Calculations on K2Ag2TiS4 [C222] with GGA-PBEsol yield a wavenumber of the lowest-lying optical phonon at the Brillouin zone centre (negative if imaginary) of 32.90 cm⁻¹, a one-third of the trace of the high-frequency dielectric tensor of 5.153 and a long-wavelength index of refraction (isotropic average) of 2.270. With r2SCAN+rVV10, we obtain for C$_{2}$N$_{2}$NiS$_{2}$ [C2/m, No. 12] a largest sphere-integrated spin magnetic moment of 1.46 μB. In experiments on C2N2NiS2 (C2/m), the ordered moment is 1.75 μB (for Ni, at 1.5 K, by neutron diffraction, on a powder). With r2SCAN+D3(BJ), we obtain for OSe$_{2}$ [C2, No. 5] a v$_{t}$ (polycrystal) of 1.757 km/s and a Debye temperature from elastic constants of 213.5 K. With r²SCAN, we obtain for CuEuOTe [P4/nmm, No. 129] a magnitude of the Eu spin magnetic moment with spin-orbit coupling of 6.19 μB. With r²SCAN, we obtain for garnet-type Li$_{3}$Nd$_{3}$O$_{12}$W$_{2}$ a first-neighbor distance r(Li–O) of 1.91 Å, a first-neighbor distance r(W–O) of 1.93 Å and a first-neighbor distance r(Nd–O) of 2.43 Å. Calculations on C$_{8}$H$_{8}$Cl$_{2}$CoN$_{4}$S$_{2}$ [C2/c, No. 15] with r2SCAN+rVV10 yield a principal component of the electric field gradient at the cobalt site of -4.74 ×10²¹ V/m², an asymmetry parameter of the electric field gradient at Co of 0.77, a Co NQCC (absolute value) of 48.2 MHz, a position of the highest-frequency peak in the cobalt NQR spectrum of 9.66 MHz, a principal component of the electric field gradient at the sulfur site of 18.8 ×10²¹ V/m² and an asymmetry parameter of the electric field gradient at S of 0.71. With r²SCAN, we obtain for Na2CN2 [C2/m] an ω$_{max}$(Γ) without LO-TO splitting of 2052 cm⁻¹, a Raman shift of the strongest line from 700 to 1400 cm⁻¹ of 1288 cm⁻¹, a scattering efficiency S of the strongest band at Raman shifts from 700 to 1400 cm⁻¹ of 83.0 10⁻⁹ per cm and steradian, an area of the most intense Raman band in the 700–1400 cm⁻¹ range as a percentage of the full-spectrum area of 25 % and a Raman efficiency summed over all non-longitudinal modes between 700 and 1400 cm⁻¹ of 83.0 10⁻⁹ per cm and steradian. With r²SCAN, we obtain for O$_{6}$Pb$_{2}$SbTm [R$\bar{3}$, No. 148] an electron effective mass m* of 0.42 m_e. Calculations on Ba$_{2}$FMnO$_{3}$ [P4/nmm, No. 129] with r2SCAN+U (remark: may be too low, without LO-TO splitting) yield a maximum phonon wavenumber of 502 cm⁻¹. With r2SCAN+rVV10, we obtain for Sr3Ca3As4P2 [P-62m] (at 300 K) a lattice thermal conductivity κ$_{L}$ in the a direction of 3.5 W m-1 K-1, a lattice thermal conductivity along [010] of 3.5 W m-1 K-1 and a c-axis phonon thermal conductivity k$_{ph}$ of 3.6 W m-1 K-1. Calculations on CsCu(SO4)2 [P-1] with r2SCAN shifted to the HSE06 gap yield a 589 nm refractive index along an indicatrix axis inclined at 57° to b of 1.66, an index of refraction at 39° to the a-axis for a wavelength of 589 nm of 2.80 and a 589 nm refractive index along an indicatrix axis inclined at 35° to b of 3.25. Calculations on AuCuInPd [Pmmm, No. 47] with TPSS yield a density of electronic states g(E) within roughly 0.2 eV on either side of the Fermi level of 0.366 states/eV per atom and an average band velocity magnitude at E$_{F}$ of 7.641 10⁵ m/s. With GGA-PBEsol, we obtain for AgAlSiO4 [I-4] an ε(0) of 6.5. Calculations on AgF$_{6}$S$_{16}$Sb [C2/c, No. 15] (pressurized to 2 GPa) with LDA yield an electron effective mass m* of 3.42 m_e. Calculations on Na2CeAcTe4 [P2/m] with HSE yield a theoretical E$_{g}$^dir of 2.17 eV. Calculations on Ba3Ag2In [P4/mmm] with r²SCAN yield a G of 13.0 GPa, an E of 33.3 GPa, a lateral contraction ratio ν of 0.28, a mass per unit volume of 5.79 g cm⁻³, a hydrostatic bulk modulus of 25.0 GPa and a universal anisotropy factor A$_{U}$ of 0.28. With r2SCAN+U shifted to the HSE06 gap, we obtain for CrCsK$_{2}$O$_{4}$ [I$\bar{4}$2m, No. 121] an ordinary refractive index at 589 nm of 1.76 and a refractive index n in the crystallographic c direction at λ = 589 nm of 1.75. With GGA-PBEsol, we obtain for AsAu$_{2}$KO$_{4}$ [I222, No. 23] a compression modulus of 30 GPa. Calculations on AuCuI$_{4}$RbTl [C2, No. 5] (uniaxial strain ∥ [100]: +0.5%) with GGA-PBEsol yield a wavenumber of the lowest-lying optical phonon at the Brillouin zone centre (negative if imaginary) of 19.45 cm⁻¹. Calculations on B$_{2}$Nb$_{2}$Ru$_{5}$Zr [Cmmm, No. 65] with r²SCAN yield a principal component of the electric field gradient at the zirconium site of 2.88 ×10²¹ V/m², an asymmetry parameter of the electric field gradient at Zr of 0.96, a Zr NQCC (absolute value) of 12.3 MHz and a position of the highest-frequency peak in the zirconium NQR spectrum of 3.26 MHz. Calculations on Ba$_{2}$Si [Pnma, No. 62] with r²SCAN yield a √⟨u_a²⟩ of Ba at 298 K of 0.146 Å, an RMS atomic displacement (Ba, b axis, 298 K) of 0.149 Å, an rms displacement of Ba along c at 298 K of 0.140 Å, a √⟨u_a²⟩ of Si at 298 K of 0.140 Å, an RMS atomic displacement (Si, b axis, 298 K) of 0.138 Å and an rms displacement of Si along c at 298 K of 0.136 Å. With r2SCAN with HSE06 band edges, we obtain for a zirconium-for-yttrium substitution in BiO$_{7}$Y$_{3}$ [P$\bar{1}$, No. 2] (2i site at (0.46, 0.99, 0.25), in equilibrium with the host's decomposition products) an energy of formation for net charge +1 with the electron chemical potential at the VBM of -1.56 eV. Calculations on ordered PbZr$_{0.75}$Ti$_{0.25}$O$_{3}$ [P1, No. 1] with r²SCAN yield a first-neighbor distance r(Ti–O) of 1.87 Å, a first-neighbor distance r(Zr–O) of 2.01 Å and a first-neighbor distance r(Pb–O) of 2.42 Å. Calculations on tetragonal zinc germanium arsenide (110) covered by monoclinic Cu$_{2}$SiSe$_{3}$(010) with r2SCAN+rVV10 with HSE06 band edges yield a band offset VBM(Cu$_{2}$SiSe$_{3}$) − VBM(ZnGeAs$_{2}$) of -0.09 eV and a band offset CBM(Cu$_{2}$SiSe$_{3}$) − CBM(ZnGeAs$_{2}$) of 0.31 eV.